DFT results

YNi2Al (P4/mmm); PET-OMat-S (machine-learned potential); Hill shear modulus: 32.07 GPa; isotropic Young's modulus in the Voigt–Reuss–Hill (VRH) scheme: 86.90 GPa; C11: 114.8 GPa; C12: 76.82 GPa; C13: 99.06 GPa; C33: 157.2 GPa
corundum-type Mg4O9Ta2 (P-3c1); PET-MAD, harmonic, on a structure that the potential relaxed and DFT didn't (remark: without LO-TO splitting); top zone-centre optical mode: 820 cm^-1 [experiment: highest zone-centre phonon = 823 cm⁻¹ (powder, 84 K, Raman scattering)]
MoNi3 (P63/mmc); PET-OMat-S (machine-learned potential) (remark: without LO-TO splitting); top zone-centre optical mode: 259 cm^-1
orthorhombic Ba2Pd2Sn (Fdd2); r2SCAN; elastic constant C44: 13.8 GPa; elastic constant C55: 18.1 GPa; elastic constant C66: 25.8 GPa
BaYbCo4O7 (Cc); r2SCAN+U; magnetisation μ_0M: 0.13 T
tetragonal BaCu4O4 (P4/nbm); r2SCAN; energy width of the hyperbolic regime: 0.00 eV; CIE 1976 a,b chroma: 9; L*: 46; redness (a*): 9; CIE b*: 0.0; lowest principal plasma energy: 0.68 eV
monoclinic BaRh2Si9 (C2/c), free holes; HSE06+SOC; maximum power factor divided by relaxation time at 300 K: 20 ×10¹⁰ W/(m K² s); maximum power factor divided by relaxation time at 600 K: 43 ×10¹⁰ W/(m K² s); maximum power factor divided by relaxation time at 900 K: 56 ×10¹⁰ W/(m K² s)
monoclinic C6Cl2FN3O6 (C2), at 1.5 GPa; HSE06+D3; theoretical band gap E_g: 3.66 eV